At the EAM (force field) level, hcp Ru (P63/mmc) (+3% uniaxial strain along [11-20]) (remark: without LO-TO splitting) shows a highest zone-center phonon of 339 cm⁻¹.

According to PET-OMAD-S (machine-learned potential), tetragonal NaBeP (P4/nmm) (remark: without LO-TO splitting) has a highest zone-center phonon of 583 cm⁻¹.

At the rev-vdW-DF2 level, 2H-MoTe₂ (P6₃/mmc) (+1% [112̄0] uniaxial strain) (remark: without LO-TO splitting) shows a highest zone-center phonon of 283 cm⁻¹. When unstrained MoTe2 (P63/mmc) is measured, the highest zone-centre phonon is 290 cm⁻¹ (micro-Raman).

According to PBEsol, tetragonal LaSc₂Ni (P4/mmm) (remark: without LO-TO splitting) has a highest zone-center phonon of 234 cm⁻¹.

According to rVV10, trigonal SnZr₂S₃Se₃ (P3m1) (remark: without LO-TO splitting) has a highest zone-center phonon of 311 cm⁻¹.

According to r²SCAN+U, rhombohedral Ca₂MnWO₆ (R3) (remark: without LO-TO splitting) has a highest zone-center phonon of 804 cm⁻¹.

According to r2SCAN, orthorhombic Al₂SiO₅ (Cmc2₁) (remark: without LO-TO splitting) has a highest zone-center phonon of 1170 cm⁻¹.

At the r²SCANh level, triclinic Cs₂LuGaO₄ (P1) (remark: without LO-TO splitting) shows a highest zone-center phonon of 833 cm⁻¹.

According to PET-OMAD-S (machine-learned potential), InAl3P3Sb (Pmm2) (-3% biaxial strain in the (001) plane) (remark: without LO-TO splitting) has a highest zone-center phonon of 435 cm⁻¹.

According to r2SCAN, Y2In3Ga3N8 (P3m1) (remark: without LO-TO splitting) has a highest zone-center phonon of 720 cm⁻¹.

According to SevenNet-l3i5 (machine-learned potential), tetragonal V₈Ir (I4/mmm) (remark: without LO-TO splitting) has a highest zone-center phonon of 268 cm⁻¹.

According to r2SCAN, tetragonal BaAuF₄ (I4/mcm) (remark: without LO-TO splitting) has a highest zone-center phonon of 459 cm⁻¹.

At the PET-OMAD-S (machine-learned potential) level, hexagonal Ta₄ZnPbC₂ (P6̄m2) (remark: without LO-TO splitting) shows a highest zone-center phonon of 672 cm⁻¹.

According to r2SCAN, monoclinic Ta₂CrMn₂Fe (C2/m) (remark: doubtful; without LO-TO splitting) has a highest zone-center phonon of 396 cm⁻¹.

According to r2SCAN, monoclinic PN₂H (P2/c) (remark: without LO-TO splitting) has a highest zone-center phonon of 3490 cm⁻¹.

At the r2SCAN level, rhombohedral Bi₂MgZrO₆ (R3) (remark: without LO-TO splitting) shows a highest zone-center phonon of 685 cm⁻¹.

At the HSE06 level, rhombohedral Ge₃Si₁₁ (R3m) (+1.6% [11̄00] uniaxial strain) (remark: without LO-TO splitting) shows a highest zone-center phonon of 510 cm⁻¹.

At the MACE-MPA-0 (machine-learned potential) level, tetragonal TiCoPtGa (I4̄m2) (P = 8 GPa) (remark: without LO-TO splitting) shows a highest zone-center phonon of 258 cm⁻¹.

At the r2SCAN level, tetragonal BaSr₂F₆ (I4/mmm) (remark: without LO-TO splitting) shows a highest zone-center phonon of 357 cm⁻¹.

At the PBEsol level, orthorhombic CsRbPb₂Cl₆ (Pmn2₁) (fixed CsRbPb₂Br₆ cell) (remark: without LO-TO splitting) shows a highest zone-center phonon of 204 cm⁻¹.

At the r2SCAN level, orthorhombic ordered Si₀.₂₅Ge₀.₇₅ (Cmcm) (remark: without LO-TO splitting) shows a highest zone-center phonon of 399 cm⁻¹.

At the SevenNet-l3i5 (machine-learned potential) level, monoclinic ordered YSi₁.₂₅Ge₀.₇₅ (C2) (remark: without LO-TO splitting) shows a highest zone-center phonon of 410 cm⁻¹.

At the PBEsol level, Cs2K2Mg4SbAs3 (I4mm) (remark: without LO-TO splitting) shows a highest zone-center phonon of 305 cm⁻¹.

According to HSE06, scheelite-type BaWO4 (I41/a) (remark: without LO-TO splitting) has a highest zone-center phonon of 959 cm⁻¹. Experiment gives it a highest zone-centre phonon of 924 cm⁻¹ (scheelite, tetragonal, powder, Raman).